Computed values

formula; space group; system; theory; remark; result; experimental value
post-titanite CaGe2O5; -; -; HSE06; -; "calculated least direct gap 4.88 eV; calculated band gap with spin-orbit coupling 4.88 eV"; -
MgMnPd6; I4mm; (100) slab, 3.9-Å-thick slab; PBEsol+DMFT; -; "largest lasting moment of a d shell in the paramagnet 4.249 μB; largest instantaneous moment of a d shell 4.309 μB"; -
AuPd2Pt9; P4/mmm; -; r²SCAN; -; "mean Bader charge (Pd) 0.19 e; mean Bader charge (Pt) -0.05 e; mean Bader charge (Au) 0.06 e"; -
Mo0.5Nb0.5Se2; R3m; statistically disordered mixed crystal; r2SCAN+rVV10; -; "mean sizes of spin moments in atomic spheres (Mo) 0.09 μB; mean sizes of spin moments in atomic spheres (Nb) 0.06 μB"; -
MoTe4Zr; Pmmn; -; r²SCAN; -; density of states within about 0.4 eV of the Fermi level 0.616 states/eV per atom; -
melt-quenched amorphous In2O3–ZnO (77 mol% In2O3, 23 mol% ZnO); -; -; r2SCAN+rVV10; a learned potential made the glass; "electronic dielectric constant 4.57; static dielectric constant 15.9"; -
Bi2CoO8Ru; Cmmm; 300 K; r2SCAN+U; -; "lattice thermal conductivity within one 100 nm grain (a) 7.7 W/(m K); lattice thermal conductivity within one 100 nm grain (b) 7.1 W/(m K); lattice thermal conductivity within one 100 nm grain (c) 8.0 W/(m K)"; -
MgP2Sr2; Cmc2_1; -; HSE06; -; "electronic permittivity 6.75; refractive index 2.60; birefringence 0.044; reflectance below the gap 0.197; electronic polarisability 20.9 Å³ per formula unit"; -
HfZrO4; Pc; La on Zr's site next to Y on Zr's site, an ordered alloy; PBE0; the host may rearrange around La_Zr–Y_Zr(+1); transition level above valence band (+1/0) 1.06 eV; -
Cu2GaSi; P4/mmm; cell parameters taken from Ni2GaSi; MS2; -; density of states within about 0.2 eV of the Fermi level 0.364 states/eV per atom; -
L12 Pt3Ti; Pm-3m; -; r²SCAN; -; "reflectance (450 nm) 69 %; reflectance (550 nm) 60 %; reflectance (633 nm) 62 %; reflectance (650 nm) 62 %"; -
La2RuRh3P4; P-4m2; -; r²SCAN; -; "unscreened plasma energy of free electrons 3.58 eV; least unscreened plasma energy over polarisations 1.93 eV; lowest plasmon 18.01 eV; sunlight absorbed by an opaque piece 49 %; daylight through a 10 nm film 30 %; width of hyperbolic range 0.00 eV"; -
Br3F3N3P3; Cmc2_1; -; r2SCAN+rVV10; -; "energy above hull 29 meV/atom; cohesive energy 3.83 eV/atom; density 3.03 g/cm³"; -
MgSb2Sr; I4/mmm; -; r2SCAN+rVV10; -; "absorption of a small sphere in water (400 to 700 nm) 9.0 μm²/μm³; absorption of a small sphere in water (700 to 1350 nm) 15 μm²/μm³"; -
MnNiTe3; R-3m; -; r2SCAN+rVV10; the magnetic order is undecided; "largest atomic moment 3.79 μB; magnetisation 0.34 T; size of the spin polarisation at Fermi level 48 %; lead of parallel spins over the best other order 2 meV per magnetic atom"; -
AgF6GeNa; P-31c; -; HSE06; -; calculated band gap 4.59 eV; -
Eu2PBr; R-3m; -; r2SCAN+rVV10; -; "colour CIELAB (L*) 53; colour CIELAB (a*) 1; colour CIELAB (b*) -4; colour CIELAB (C*) 4"; -
CaFPRu; P4/nmm; -; r²SCAN; -; "mean Bader charge (Ca) 1.60 e; mean Bader charge (Ru) -0.17 e; mean Bader charge (P) -0.57 e; mean Bader charge (F) -0.87 e"; -
HoAsO4; I41/amd; Mo on As's site, in the growth that favours it most; r2SCAN with HSE06 band edges; -; "formation energy with Fermi level at valence band top (charge +1) -3.39 eV; formation energy with Fermi level at valence band top (charge 0) 0.88 eV; formation energy with Fermi level at valence band top (charge -1) 5.66 eV; formation energy with Fermi level at valence band top (charge -2) 10.95 eV; formation energy with Fermi level at valence band top (charge -3) 16.76 eV"; -
Ti3WN4; Pm-3m; -; HSE06; -; calculated band gap 0.00 eV; -
LaEuI4; C2/c; -; r2SCAN+rVV10; -; electron effective mass 1.10 electron masses; -
AtBrF2Ra2; P4mm; -; r2SCAN+rVV10; -; electron effective mass 0.27 electron masses; -
AlO(OH); Cmc21; -; r²SCAN; -; "refractive indices for light polarised (along a) 1.641; refractive indices for light polarised (along b) 1.659; refractive indices for light polarised (along c) 1.668"; refractive index = 1.661 (at 589 nm, greatest principal value, optical mineralogy), refractive index = 1.652 (at 589 nm, middle principal value, optical mineralogy)
AlIrLaZn2; Imm2; -; r²SCAN; -; "states at the Fermi level per eV per atom of its element (La 5d) 0.71; states at the Fermi level per eV per atom of its element (La 4f) 0.099; states at the Fermi level per eV per atom of its element (Ir 5d) 0.44; states at the Fermi level per eV per atom of its element (Zn 3d) 0.012; states at the Fermi level per eV per atom of its element (Al 3p) 0.52"; -
Cs2TiSnW2O8(AsO4)2; Pm; (001) surface; r²SCAN; may be polar; surface energy 0.70 J/m²; -
Cu2MgO3; Pmmn; at 600 K; r²SCAN; -; "median free path (heat carriers) 32 nm; median speed (heat carriers) 3.4 km/s; median lifetime (heat carriers) 9.5 ps"; -
C2CsHgO6; C2/c; -; r²SCAN; -; "field gradient Vzz (Cs) 3.03 ×10²¹ V/m²; field gradient's asymmetry (Cs) 0.29; quadrupole coupling size (Cs) 0.252 MHz; highest NQR line (Cs) 0.053 MHz; field gradient Vzz (C) 3.83 ×10²¹ V/m²; field gradient's asymmetry (C) 0.49"; -
NaLa2RuO6; P21/c; at 300 K; r²SCAN; -; "lattice thermal conductivity 3.0 W/(m K); isotopically pure lattice thermal conductivity 3.0 W/(m K); lattice thermal conductivity in 100 nm grains 2.1 W/(m K); lattice thermal diffusivity 1.2 mm²/s; isochoric heat capacity 2.52 MJ/(m³ K); heat capacity weighted anharmonic linewidth percent of frequency 3.0"; -
Mg2O4Si; P-3m1; uniaxial strain ∥ [1-100]: +2.4%; PBEsol; -; "lowest optical phonon at the zone centre (negative if imaginary) 146.3 cm⁻¹; mean electronic relative permittivity 2.892; long-wavelength refractive index (mean over directions) 1.700"; unstrained Mg2O4Si (forsterite): refractive index = 1.67 (at 589 nm, single value for birefringent crystal)
Al2O13Si2SnTi2; P312; -; r2SCAN, of the electrons alone, at long wavelengths; -; "birefringence 0.186; refractive index 1.894"; -
B6Ba7O18Pd; R-3; -; r²SCAN; -; "rms displacement along one axis at 0 K (Ba) 0.039 Å; rms displacement along one axis at 0 K (Pd) 0.031 Å; rms displacement along one axis at 0 K (B) 0.055 Å; rms displacement along one axis at 0 K (O) 0.062 Å"; -
Fe3IrRh; Cmcm; -; r²SCAN; -; "resistivity times mean free path along worst axis 11.8 ×10⁻¹⁶ Ω m²; spin polarisation of current 57 %"; -